Th2C (space group R-3m) | the Boltzmann equation for a metal (r²SCAN, scaled by Ziman's formula, with PBEsol's spin-orbit correction) | phonon-limited resistivity at 77 K by Ziman's formula in r2SCAN, with any correction for spin-orbit coupling: 9.07 μΩ cm
epsilon-Ti2N (space group P42/mnm), -3% biaxial strain in the (110) plane, other dimensions held | MACE-MPA-0 (machine-learned potential) | lowest optical phonon at the zone centre (negative if imaginary): 83.42 cm⁻¹
sumanene (C₂₁H₁₂) | r²SCAN+rVV10 | hole mass (along c): 2.7 m_e
ZnPtSbO6 (space group P-31c), (0001) surface, ending in half a plane of Zn over 3 O | DFT-r2SCAN | tensile surface stress averaged over directions: -2.3 N/m
InGa₃NAs₃ (space group Amm2, No. 38) | DFT-r2SCAN | volume: 21 Å³/atom
FrGdZnTe3 (space group Cmcm) | r²SCAN+rVV10 | energy above hull: 0.0 meV/atom | density: 6.23 g/cm³ | formation energy with spin-orbit coupling: -1.269 eV/atom
C₁₈H₁₈CoN₄O₆ (space group P-1, No. 2) | r²SCAN+rVV10 | bulk modulus: 22 GPa
GaSe (space group Pnnm) | r²SCANh | volume: 26 Å³/atom; vs experimental value: GaSe (P63/mmc): volume 24.24 Å³/atom (diffraction)